DFT results

* Ti₃Ni₇ (C2/m, #12): DFT-r2SCAN L* value 83, a* value -2, CIELAB yellow-blue coordinate b* 1, C*ab 2
* Cu₂ScO₄ (I4₁/a, #88): DFT-r2SCAN elastic constant C16 23.6 GPa
* Ho₂Zn(SO₄)₂(TeO₃)₂ (P-1, #2): DFT-r2SCAN dimensionless Fröhlich coupling strength for electrons 5.48, polaron binding energy for electrons 325 meV, hole Fröhlich parameter αh 7.82, average energy of the polar longitudinal-optic modes 55 meV
* (102)-oriented GdBi₂O₄Cl surface (P4/mmm, #123), top layer O, then O and Bi, from the bulk band edges: DFT-r2SCAN valence band maximum below the vacuum level 6.00 eV
* Y₃Au₃Bi₄ (I-43d, #220), Mg_Y center, at the defect's most favorable μ limit: r2SCAN+rVV10 with HSE06 band edges defect formation energy at mid-gap 0.95 eV
* Cs₂RhOCl₅ (Cmcm, #63): r2SCAN+rVV10 paramagnetic Curie temperature θp -6.5 K
* Mo19FeSi40 (C222): DFT-HSE06 calculated band-gap energy 0.00 eV
* (111)-oriented LuNi₄Cd surface (F-43m, #216), top layer a half layer of Cd, then 3 Ni: DFT-r2SCAN WF 4.25 eV
* Sr2SiS4 (P21): DFT-r2SCAN calculated band-gap energy 3.52 eV [expt.: Sr2SiS4 (P21/m): optical gap 4.35 eV (roughly, the onset of absorption, at an unstated temperature, by diffuse reflectance, on a powder)]
* K2NaAcBr6 (P21/c): r2SCAN+rVV10 E above hull 56 meV per atom, E_coh per atom 3.64 eV atom⁻¹, ρ_calc 3.87 g/cm3, formation energy per atom including spin-orbit coupling -2.065 eV atom⁻¹
* YMn₅Al₇ (Cm, #8): DFT-r2SCAN average Bader charge of Y 1.59 e, average Bader charge of Mn -0.73 e, average Bader charge of Al 0.29 e
* B2 TiOs: DFT-r2SCAN DOS at the Fermi level 0.16 per eV per atom
* Zr2Zn (I4/mmm), spin-orbit: if heavy: DFT-r2SCAN r2SCAN logarithmically averaged phonon energy ħω_log, with the spin-orbit coupling correction if any 11.5 meV, clean-limit λL (r2SCAN, SOC-corrected where applicable) 63 nm, ξ0 (clean limit, r2SCAN + any SOC correction) 91 nm, relative spread of the superconducting gap over the Fermi surface (r2SCAN, with any SOC correction) 32 %, λep⟨(ħω)²⟩ in r²SCAN, including any correction for spin–orbit coupling 158 meV²
* BaNi₆Ga₁₂ (R-3m, #166): DFT-r2SCAN free-carrier plasma frequency 3.11 eV, square root of the mean-square Fermi velocity 4.42 ×10⁵ m/s, ρ·λ 24.8 ×10⁻¹⁶ Ω m², min. plasma freq. 3.08 eV, maximum plasma frequency 3.17 eV, resistivity–mean free path product along the best axis 24.4 ×10⁻¹⁶ Ω m²
* Ba₂Ag₄GeBi₃ (P-4m2, #115): r2SCAN+rVV10 n(Ba 5p) per atom summed over filled states 6.0, mean energy of the filled barium 5p states measured from the Fermi level -13.84 eV, n(Ag 4d) per atom summed over filled states 9.8, mean energy of the filled silver 4d states measured from the Fermi level -4.90 eV, n(Ge 4s) per atom summed over filled states 1.8, mean energy of the filled germanium 4s states measured from the Fermi level -7.94 eV
* Ti₂Rh₂Co₃Ni (Fmmm, #69), uniaxially strained by +2.4% along [001], zero transverse strain: mBEEF DOS near EF (about ±0.2 eV) 0.766 states/eV per atom
* LiRu₂B₂ (P4/mbm, #127): DFT-r2SCAN bulk resistivity at room temperature 37.4 uOhm cm
* Y₂C₃N₆ (R-3c, #167): DFT-HSE06 calculated largest gap near EF 5.248 eV, calculated HOMO-LUMO energy gap ΔEHL 5.248 eV
* V₂CrCo₃Ga₂ (Pn-3m, #224): r2SCAN + spin-orbit coupling orbital moment of V for a-axis magnetisation 0.002 μ_B, orbital moment of Cr for a-axis magnetisation -0.005 μ_B, orbital moment of Co for a-axis magnetisation 0.019 μ_B
* ThGa₂ (I4₁/amd, #141), free holes: r2SCAN + spin-orbit coupling (remark: The undoped crystal's own electrons and holes change the coefficient by 10 μV/K or more up to 10²⁰ per cm³ at 300 K, up to 10²⁰ at 600 K and up to 10²¹ at 900 K, and the second set's often at heavier doping and lower temperature too. Those values hang on the overlap, and on giving electrons and holes the same relaxation time. r2SCAN can close a real gap. HSE06 gives these bands no gap) absolute Seebeck coefficient S(T = 300 K) at doping level N = 1e+18 cm⁻³ 0 uV/K, absolute Seebeck coefficient S(T = 300 K) at doping level N = 1e+19 cm⁻³ 6 uV/K, absolute Seebeck coefficient S(T = 300 K) at doping level N = 1e+20 cm⁻³ 59 uV/K, absolute Seebeck coefficient S(T = 300 K) at doping level N = 1e+21 cm⁻³ 35 uV/K
* Cd₄TeSe₂S (I-42m, #121), V_S center, at the defect's most favorable μ limit: r2SCAN+rVV10 with HSE06 band edges defect formation energy at mid-gap 1.21 eV
* Y₂AuO₂ (I4/mmm, #139): DFT-r2SCAN bulk modulus B 93 GPa
* SrCaZnBi2 (Cmc21): r2SCAN+rVV10 nearest-neighbour bond length d(Zn–Bi) 2.80 Å, nearest-neighbour bond length d(Ca–Bi) 3.19 Å, nearest-neighbour bond length d(Sr–Bi) 3.36 Å
* Ba2CuZnFe2F14 (C2/c): r2SCAN+U μ_0M_s 0.40 T
* AgPdSbTe₃ (Pnma, #62): r2SCAN+rVV10 EFG tensor eigenvalue Vzz for Sb 3.65 ×10²¹ V/m², EFG asymmetry parameter η at the Sb site 0.18, absolute value of eQV_zz/h at the antimony nucleus 47.9 MHz, highest NQR transition frequency for Sb 14.3 MHz
* Pd₅Pt₂Au₂ (P-1, #2): DFT-r2SCAN DOS at the Fermi level 1.23 per eV per atom
* Sc₂Mg₃Zr₃ (Amm2, #38): DFT-r2SCAN free-carrier plasma frequency 1.34 eV, square root of the mean-square Fermi velocity 1.53 ×10⁵ m/s, ρ·λ 45.7 ×10⁻¹⁶ Ω m², min. plasma freq. 1.12 eV, maximum plasma frequency 1.58 eV, resistivity–mean free path product along the best axis 35.4 ×10⁻¹⁶ Ω m²
* Ag2CuPuCl8 (P-1): r2SCAN+rVV10 shifted to the HSE06 gap principal refractive index at 589 nm (46° from b) 1.24, n (λ = 589 nm, E at 48° to c) 2.38, n (λ = 589 nm, E at 43° to c) 2.64
* TiV₃C₂As₂ (P3m1, #156): DFT-r2SCAN (remark: metallic, and in good metals electrons carry most of the heat) Pugh ratio (K/G) 1.53, longitudinal wave speed cL 7.77 km s⁻¹, sound velocity vT (shear mode) 4.59 km s⁻¹, average sound velocity 5.08 km s⁻¹, Debye temperature TD 659 K, minimum lattice thermal conductivity 1.8 W/m·K
* Cs6Na3F2 (P4/mbm): r2SCAN+rVV10 enthalpy of formation -0.92 eV atom⁻¹
* Ra₃Si₄P₆ (P2₁/m, #11): r2SCAN+rVV10 average Bader charge of Ra 1.42 e, average Bader charge of Si 1.48 e, average Bader charge of P -1.70 e
* NiAu₂Ga₂ (P2₁/m, #11): DFT-r2SCAN reflectance (λ = 450 nm) 60 %, reflectance (λ = 550 nm) 61 %, reflectance (λ = 633 nm) 64 %, reflectance (λ = 650 nm) 64 %